Computed values

Gd2Mn2I in P-6m2 / r2SCAN+rVV10 / shear modulus: 28.7 GPa / E: 71.2 GPa
HfCo2Ge2 in I4/mmm / PBE / shear modulus: 73 GPa / E: 192 GPa
TaCoSi in Cmcm, nonmagnetic calculation / r2SCAN / shear modulus: 157 GPa / E: 393 GPa
TaMnB in P-62m / PBE / shear modulus: 197 GPa / E: 481 GPa
W5SiB2 in I4/mcm / PBE / shear modulus: 147 GPa / E: 381 GPa
Th2Sb in I4/mmm / r2SCAN / shear modulus: 31 GPa / E: 82 GPa
PbFCl-type CaBrF in P4/nmm / r2SCAN+rVV10 / shear modulus: 23 GPa / E: 55 GPa
La2AlCrO6 in Fm-3m / r2SCAN / shear modulus: 130 GPa / E: 322 GPa
VPd2 in Immm, nonmagnetic calculation / r2SCAN / shear modulus: 81 GPa / E: 215 GPa
VCr2Si6 in C222 / PBE / shear modulus: 155 GPa / E: 366 GPa
CoPa2O6 in Pbcn / r2SCAN+U / shear modulus: 59 GPa / E: 160 GPa
Ba2Cu2ThSe5 in C2/m / r2SCAN+rVV10 / shear modulus: 27 GPa / E: 70 GPa
GdNiIr4 in P63/mmc / r2SCAN / shear modulus: 101 GPa / E: 265 GPa
CsPdAgAs2 in P21/m / r2SCAN / shear modulus: 5 GPa / E: 15 GPa
GdNiBi in F-43m / r2SCAN / shear modulus: 52 GPa / E: 129 GPa
La2ReO5 in I4/m / r2SCAN / shear modulus: 61 GPa / E: 160 GPa
KLi2GdAs2 in P-3m1 / r2SCAN / shear modulus: 28.9 GPa / E: 68 GPa
Rb2ZrO3 in Cmcm / r2SCAN+rVV10 / shear modulus: 22 GPa / E: 59 GPa
LiInH4 in I-4 / r2SCAN / shear modulus: 2.4 GPa / E: 6 GPa
tetragonal LiYF4 / r2SCAN / shear modulus: 33.8 GPa / E: 90 GPa; vs observed: shear modulus = 32 GPa, Young's modulus = 76 GPa (laser rod material)
URuSi in Pnma, nonmagnetic calculation / r2SCAN / shear modulus: 58.8 GPa / E: 160 GPa
La3Nb2N6 in I4/mmm / r2SCAN / shear modulus: 83.2 GPa / E: 214 GPa
BaNi2V2O8 in R-3 / r2SCAN+rVV10 / shear modulus: 49 GPa / E: 123 GPa
Li2TcF6 in P-31m / r2SCAN / shear modulus: 41 GPa / E: 102 GPa
A15 V3Si in Pm-3n / r2SCAN / shear modulus: 86 GPa
UB2O6 in C2/c / r2SCAN+rVV10 / shear modulus: 36.4 GPa / E: 89.2 GPa
C15 ZrMn2 / PBE / shear modulus: 41.8 GPa / E: 116 GPa
CsHgI3 in P21/c / r2SCAN+rVV10 / shear modulus: 5 GPa / E: 12 GPa
AuInS2 in R-3m / r2SCAN+rVV10 / shear modulus: 14.4 GPa / E: 40.5 GPa
MoCoB in Pnma / r2SCAN / shear modulus: 195.4 GPa / E: 489 GPa
hexagonal VSi2 / PBE / shear modulus: 148 GPa / E: 345 GPa; vs observed: shear modulus = 142 GPa, Young's modulus = 342.6 GPa (single crystal, Hill average of measured single-crystal elastic constants)
Pd2Sb in Pnma / r2SCAN / shear modulus: 23 GPa / E: 66 GPa